DFT results

formula; symmetry; expt.; theory; result
orthorhombic perovskite SrRuO₃; -; Sommerfeld coefficient = 33 mJ/(mol K²), density = 6518 kg/m³ (orthorhombic perovskite); r2SCAN; "energy above the convex hull 0.0 meV/atom; atomization energy per atom 5.37 eV atom⁻¹; Fermi-level density of states 0.24 per eV per atom; bare Sommerfeld coefficient 2.85 mJ/(mol K²); mass per unit volume 6.48 g cm⁻³"
CaLa3Rh8; R3m; -; r2SCAN; "energy above the convex hull 0.0 meV/atom; atomization energy per atom 5.45 eV atom⁻¹; Fermi-level density of states 0.61 per eV per atom; bare Sommerfeld coefficient 17.3 mJ/(mol K²); mass per unit volume 9.60 g cm⁻³"
LaTe₃; #63; Sommerfeld coefficient = 1.1 mJ/(mol K²) (with the Fermi surface partly gapped by charge-density waves, from 1.9 to 3.7 K, from the heat capacity, on a single crystal), density = 6.88 g/cm³ (orthorhombic (pseudotetragonal)); r²SCAN+rVV10; "energy above the convex hull 0.0 meV/atom; atomization energy per atom 4.19 eV atom⁻¹; Fermi-level density of states 0.20 per eV per atom; bare Sommerfeld coefficient 1.84 mJ/(mol K²); mass per unit volume 6.70 g cm⁻³; E_form (SOC) -1.251 eV atom⁻¹"
BaSc₂P₂; #164; -; r²SCAN+rVV10; "energy above the convex hull 97 meV/atom; atomization energy per atom 4.84 eV atom⁻¹; Fermi-level density of states 0.53 per eV per atom; bare Sommerfeld coefficient 6.20 mJ/(mol K²); mass per unit volume 3.73 g cm⁻³"
Ti₄SnSiN₂; #187; -; r2SCAN; "energy above the convex hull 77 meV/atom; atomization energy per atom 5.75 eV atom⁻¹; Fermi-level density of states 0.52 per eV per atom; bare Sommerfeld coefficient 9.84 mJ/(mol K²); mass per unit volume 5.73 g cm⁻³; E_form (SOC) -1.219 eV atom⁻¹"
La₂PtSi₃; #69; -; r2SCAN; "energy above the convex hull 0.0 meV/atom; atomization energy per atom 5.69 eV atom⁻¹; Fermi-level density of states 0.62 per eV per atom; bare Sommerfeld coefficient 8.70 mJ/(mol K²); mass per unit volume 7.00 g cm⁻³; E_form (SOC) -1.094 eV atom⁻¹"
Ni₂PdAsTe; #11; -; r2SCAN; "energy above the convex hull 29 meV/atom; atomization energy per atom 3.99 eV atom⁻¹; Fermi-level density of states 0.56 per eV per atom; bare Sommerfeld coefficient 6.60 mJ/(mol K²); mass per unit volume 8.42 g cm⁻³; E_form (SOC) -0.274 eV atom⁻¹"
Sc₄Rh₂Zn; #166; -; r2SCAN; "energy above the convex hull 62 meV/atom; atomization energy per atom 4.74 eV atom⁻¹; Fermi-level density of states 0.69 per eV per atom; bare Sommerfeld coefficient 11.41 mJ/(mol K²); mass per unit volume 5.62 g cm⁻³"
MgZrZn; I4mm; -; r2SCAN; "energy above the convex hull 66 meV/atom; atomization energy per atom 3.11 eV atom⁻¹; Fermi-level density of states 0.53 per eV per atom; bare Sommerfeld coefficient 3.78 mJ/(mol K²); mass per unit volume 5.17 g cm⁻³"
rock-salt NdSe; #225; -; r²SCAN+rVV10; "energy above the convex hull 0.0 meV/atom; Fermi-level density of states 0.48 per eV per atom; bare Sommerfeld coefficient 2.28 mJ/(mol K²); mass per unit volume 7.06 g cm⁻³"
PdAg₂Sn₄; #12; -; r2SCAN; "energy above the convex hull 64 meV/atom; atomization energy per atom 3.35 eV atom⁻¹; Fermi-level density of states 0.36 per eV per atom; bare Sommerfeld coefficient 5.95 mJ/(mol K²); mass per unit volume 8.42 g cm⁻³; E_form (SOC) -0.077 eV atom⁻¹"
LaPtIn₅; #123; -; r2SCAN; "energy above the convex hull 0.0 meV/atom; atomization energy per atom 3.70 eV atom⁻¹; Fermi-level density of states 0.40 per eV per atom; bare Sommerfeld coefficient 6.65 mJ/(mol K²); mass per unit volume 8.74 g cm⁻³; E_form (SOC) -0.607 eV atom⁻¹"
CaNiZn; #62; -; r2SCAN; "energy above the convex hull 35 meV/atom; atomization energy per atom 2.94 eV atom⁻¹; Fermi-level density of states 0.44 per eV per atom; bare Sommerfeld coefficient 3.12 mJ/(mol K²); mass per unit volume 5.00 g cm⁻³"
BaIr₂Sb₂; #11; -; r2SCAN; "energy above the convex hull 50 meV/atom; atomization energy per atom 4.85 eV atom⁻¹; Fermi-level density of states 0.50 per eV per atom; bare Sommerfeld coefficient 5.85 mJ/(mol K²); mass per unit volume 10.93 g cm⁻³; E_form (SOC) -0.561 eV atom⁻¹"
YIr₅Si₂; #71; -; r2SCAN; "energy above the convex hull 89 meV/atom; atomization energy per atom 6.88 eV atom⁻¹; Fermi-level density of states 0.70 per eV per atom; bare Sommerfeld coefficient 13.20 mJ/(mol K²); mass per unit volume 14.59 g cm⁻³; E_form (SOC) -0.732 eV atom⁻¹"
La₃MgN; #221; -; r²SCAN+rVV10; "energy above the convex hull 0.0 meV/atom; atomization energy per atom 4.59 eV atom⁻¹; Fermi-level density of states 0.85 per eV per atom; bare Sommerfeld coefficient 10.05 mJ/(mol K²); mass per unit volume 5.49 g cm⁻³"
EuAuAl; Pnma; -; r2SCAN; "energy above the convex hull 0.0 meV/atom; atomization energy per atom 3.80 eV atom⁻¹; Fermi-level density of states 0.57 per eV per atom; bare Sommerfeld coefficient 4.02 mJ/(mol K²); mass per unit volume 9.31 g cm⁻³; E_form (SOC) -0.770 eV atom⁻¹"
FeNi₂Zn; #47; -; r2SCAN; "energy above the convex hull 34 meV/atom; atomization energy per atom 4.01 eV atom⁻¹; Fermi-level density of states 0.52 per eV per atom; bare Sommerfeld coefficient 4.88 mJ/(mol K²); mass per unit volume 8.64 g cm⁻³"
Mg₄HfPd₁₅; #123; -; r2SCAN; "energy above the convex hull 9 meV/atom; atomization energy per atom 4.29 eV atom⁻¹; Fermi-level density of states 0.79 per eV per atom; bare Sommerfeld coefficient 37.2 mJ/(mol K²); mass per unit volume 10.13 g cm⁻³; E_form (SOC) -0.550 eV atom⁻¹"
Nb₆Si₅; #72; -; r2SCAN; "energy above the convex hull 52 meV/atom; atomization energy per atom 6.26 eV atom⁻¹; Fermi-level density of states 0.51 per eV per atom; bare Sommerfeld coefficient 13.1 mJ/(mol K²); mass per unit volume 6.71 g cm⁻³"
YNi₄Pd₈; #139; -; r2SCAN; "energy above the convex hull 29 meV/atom; atomization energy per atom 4.53 eV atom⁻¹; Fermi-level density of states 0.73 per eV per atom; bare Sommerfeld coefficient 22.5 mJ/(mol K²); mass per unit volume 10.24 g cm⁻³"
HfMn₂Ga₅; #139; -; r2SCAN; "energy above the convex hull 7 meV/atom; atomization energy per atom 3.69 eV atom⁻¹; Fermi-level density of states 0.32 per eV per atom; bare Sommerfeld coefficient 6.08 mJ/(mol K²); mass per unit volume 8.66 g cm⁻³; E_form (SOC) -0.316 eV atom⁻¹"
MnCo2; Cmcm; -; r2SCAN; "energy above the convex hull 16 meV/atom; atomization energy per atom 4.36 eV atom⁻¹; Fermi-level density of states 0.44 per eV per atom; bare Sommerfeld coefficient 3.12 mJ/(mol K²); mass per unit volume 8.17 g cm⁻³"
Ti5CSb3; P63/mcm; -; r2SCAN; "energy above the convex hull 22 meV/atom; atomization energy per atom 4.96 eV atom⁻¹; Fermi-level density of states 0.84 per eV per atom; bare Sommerfeld coefficient 17.82 mJ/(mol K²); mass per unit volume 6.76 g cm⁻³; E_form (SOC) -0.661 eV atom⁻¹"